DFT results

| crystal | space group | system | functional | remark | result | measured |
|---|---|---|---|---|---|---|
| AgYSi | #187 | - | DFT (r2SCAN) | - | volume 20.6 Å^3/atom | - |
| rock salt HfC | - | uniaxial strain ε = -3% along [001] | DFT (PBEsol) | - | volume 12.0 Å^3/atom | - |
| PbMnAs | #129 | - | DFT (r2SCAN) | - | mass density 8.01 g/cm^3; atomization energy per atom 3.16 eV/atom; D(EF) 0.318 per eV per atom | - |
| perovskite-type YRh3B | Pm-3m | on the lattice of LaRh3B | DFT (PBEsol) | - | average DOS within approximately ±0.2 eV of the Fermi level 0.734 states/eV per atom | - |
| MgCs₃Cl₅ | #140 | - | r²SCAN+rVV10 | - | calculated E_gap 5.27 eV | - |
| NbNBr₂ | #11 | - | r²SCAN+D4 | - | volume 28.3 Å^3/atom | - |
| Zr₂Sc₂PbO₆ | #139 | - | DFT (r2SCAN) | - | bandwidth of hyperbolic dispersion 1.25 eV; CIELAB chroma C*ab 8; perceptual lightness L* 53; a* (CIE 1976 L*a*b*) 3; b* value -8; lowest plasma energy Ep over electric-field directions 0.04 eV | - |
| VMnF₄ | #65 | - | DFT (r2SCAN) | - | mass density 3.97 g/cm^3; energy above the convex hull of competing phases 3 meV atom⁻¹; atomization energy per atom 4.87 eV/atom | - |
| Os₃AgO₉ | #191 | - | DFT (PBEsol) | - | volume 13.1 Å^3/atom | - |
| LaCsO₂ | #194 | - | PBEsol, harmonic | - | softest optical mode frequency at q = 0 in GGA-PBEsol (negative if unstable) 33 1/cm; highest Γ-point phonon frequency without LO-TO splitting (PBEsol) 422 1/cm; min ωph(q) over cell-doubling q (PBEsol, < 0 if imaginary) 19 1/cm; PBEsol minimum phonon frequency ω_min (negative if imaginary, otherwise set to 0) 0 1/cm; ω_max (PBEsol phonons) 453 1/cm; average phonon frequency (PBEsol) 191 1/cm | - |
| rock salt ZrN | #225 | at a pressure of 2.5 GPa | RPBE | - | average DOS within approximately ±0.2 eV of the Fermi level 0.335 states/eV per atom; avg. Fermi velocity vF 10.22 10⁵ m/s | - |
| MgLiBO₃ | #15 | - | DFT (r2SCAN) | - | formation energy per atom -2.71 eV/atom | - |
| vacancy-ordered double perovskite SnCs₂Cl₆ | - | (001) plane strained biaxially by +0.5% | GLLB-SC | doubtful | hole effective mass (harmonic mean over directions) 2.277 m_e | - |
| CoRb₃S₃ | #12 | - | DFT (r2SCAN) | - | maximum atomic magnetic moment μ_max 2.57 μ_B; saturation magnetization 0.00 T; energy gain of the FM state over the most stable alternative spin configuration -12 meV per magnetic atom | - |
| GaInO₃ | #161 | - | DFT (PBEsol) | - | unit cell dimension a 5.267 Å; c lattice constant 13.81 Å; mass density 6.982 g/cm^3; average distance from each atom to its closest neighbor 1.980 Å; mean separation ⟨d⟩ between indium and its 6 closest neighbors 2.184 Å | - |
| AuAgF₄ | #127 | - | r²SCAN+rVV10 | - | volume 14.3 Å^3/atom | AuAgF4 (I4/mcm): volume 15.12 Å³/atom (diffraction) |
| YbPO4 | I41/amd | - | DFT (r2SCAN) | - | calculated minimum direct band gap 0.78 eV | - |
| Cs2BaSnI6 | P4/m | - | HSE06@PBE | - | calculated direct band gap 2.186 eV | - |
| Be₂CuNi | #225 | - | DFT (PBE) | - | mass density 6.23 g/cm^3; energy above the convex hull of competing phases 21 meV atom⁻¹; atomization energy per atom 4.20 eV/atom; D(EF) 0.38 per eV per atom | - |
| ordered Ta₀.₅Nb₀.₅Mo | #225 | - | PET-MAD-S 1.6 (machine-learned potential) | - | lowest q = 0 optical phonon frequency ν_opt (minus sign if imaginary) 161.8 1/cm | - |
| Cs2PbCl6 | Fm-3m | - | the Bethe-Salpeter equation (on r²SCAN's bands) | - | BSE binding energy of the lowest singlet exciton 0.999 eV; first bright exciton energy above S1 413 meV; total oscillator strength of the first bright excitonic transition 0.63 per nm³; energy of the lowest singlet exciton relative to the lowest triplet 202.4 meV | - |
| Sn3Si3N8 | Pm | -1.2% biaxial strain in the (010) plane | DFT (r2SCAN) | - | calculated direct band gap 2.106 eV | - |
| BeFeNb₄ | #124 | - | DFT (r2SCAN) | - | maximum atomic magnetic moment μ_max 2.09 μ_B; saturation magnetization 0.00 T; Fermi-level spin polarization magnitude 0.0 %; energy gain of the FM state over the most stable alternative spin configuration -28.3 meV per magnetic atom | - |
| NaLuHf2O4F4 | I-42m | - | DFT (r2SCAN) | - | volume 11.7 Å^3/atom | - |
| ThGaN | #63 | - | r²SCAN+rVV10 | - | magnetic moment 0.00 μB/atom | - |
| NiSc₃Si₆ | #38 | - | DFT (r2SCAN) | - | mass density 3.72 g/cm^3; energy above the convex hull of competing phases 39 meV atom⁻¹; atomization energy per atom 5.10 eV/atom; D(EF) 0.40 per eV per atom | - |
| Ga₂InN₃ | #119 | (001) plane strained biaxially by -1% | CHGNet 0.3.0 (machine-learned potential) | - | lowest q = 0 optical phonon frequency ν_opt (minus sign if imaginary) 102.3 1/cm | - |
| CuTiCsAs₂ | #119 | non-spin-polarized | DFT (r2SCAN) | - | mass density 5.10 g/cm^3; atomization energy per atom 3.77 eV/atom | - |
| wurtzite AlN | P63mc | - | MACE-MPA-0+D3(BJ) (machine-learned potential) | - | volume 10.4 Å^3/atom | volume 10.43 Å³/atom (diffraction) |
| WLiKO₄ | #173 | - | hybrid DFT (HSE06) | - | calculated minimum direct band gap 6.25 eV | - |
| Al₅InSb₆ | #156 | - | HSE06@PBE | - | calculated E_gap 1.19 eV | - |
| HfLu₂O₅ | #9 | - | hybrid DFT (HSE06) | - | calculated E_gap 6.18 eV | - |